Computed values

At the PBE level, La2OsO5 [I4/m] shows an enthalpy of formation of -2.60 eV atom⁻¹.
According to PBEsol, wurtzite ZnO [P63mc] has an enthalpy of formation of -1.49 eV atom⁻¹. As measured, ZnO (P63mc) has a formation enthalpy of -350.5 kJ/mol (hexagonal, 298 K).
According to r2SCAN, Pt4Sr2As3 [I-4m2, #119] has an enthalpy of formation of -0.91 eV atom⁻¹.
At the r2SCAN level, In3PtNi2 [Cmmm, #65] shows an enthalpy of formation of -0.37 eV atom⁻¹.
At the rev-vdW-DF2 level, BaNaKH4 [I4mm, #107] shows an enthalpy of formation of -0.39 eV atom⁻¹.
At the r2SCAN level, cubic cesium strontium chloride [Pm-3m, #221] shows an enthalpy of formation of -2.60 eV atom⁻¹.
According to r2SCAN, Ra2LaOsO6 [Fm-3m] has an enthalpy of formation of -2.63 eV atom⁻¹.
According to r2SCAN+rVV10, EuGeF6 [R-3m, #166] has an enthalpy of formation of -3.32 eV atom⁻¹.
According to r2SCAN, CuBO2 [I-42d] has an enthalpy of formation of -1.60 eV atom⁻¹.
According to PBEsol, AgMo3 [Pm-3m, #221] has an enthalpy of formation of 0.38 eV atom⁻¹.
According to r2SCAN, TcThSi [Pnma, #62] has an enthalpy of formation of -0.66 eV atom⁻¹.
At the r2SCAN+rVV10 level, Pd2MnZn2O8 [C2/m, #12] shows an enthalpy of formation of -1.22 eV atom⁻¹.
At the r2SCAN level, Co6LiGe6 [P6/mmm, #191] shows an enthalpy of formation of -0.11 eV atom⁻¹.
At the r2SCAN level, Cr2GeS4 [Ima2, #46] shows an enthalpy of formation of -0.76 eV atom⁻¹.
At the PBEsol level, vacancy-ordered double perovskite cesium hexachlorostannate [Fm-3m, #225] shows an enthalpy of formation of -1.59 eV atom⁻¹.
At the r2SCAN+D3(BJ) level, zinc-blende HgSe [F-43m] shows an enthalpy of formation of -0.27 eV atom⁻¹. When it is measured, the formation enthalpy is -58.6 kJ/mol (sphalerite).
At the r2SCAN level, La2CI2 [R-3m, #166] shows an enthalpy of formation of -1.10 eV atom⁻¹.
At the PBE level, Pb3OF4 [C2, #5] shows an enthalpy of formation of -2.03 eV atom⁻¹.
According to r2SCAN, OsRePrB2 [Fdd2, #43] has an enthalpy of formation of -0.35 eV atom⁻¹.
According to r2SCAN, TaSiC2 [R3m, #160] has an enthalpy of formation of -0.02 eV atom⁻¹.
According to r2SCAN, Ca2Mn2O5 [Pbam] (remark: not the ground state) has an enthalpy of formation of -2.63 eV atom⁻¹.
At the r2SCAN+rVV10 level, Ni2NaS2 [Amm2, #38] shows an enthalpy of formation of -0.64 eV atom⁻¹.
According to PBE, LiMn2O4 [Fd-3m] has an enthalpy of formation of -1.78 eV atom⁻¹. Experimentally, it has a formation enthalpy of -1381 kJ/mol, or -2.044 eV/atom (298 K).
At the r2SCAN level, AlCuGe2As4 [I-42m, #121] shows an enthalpy of formation of -0.18 eV atom⁻¹.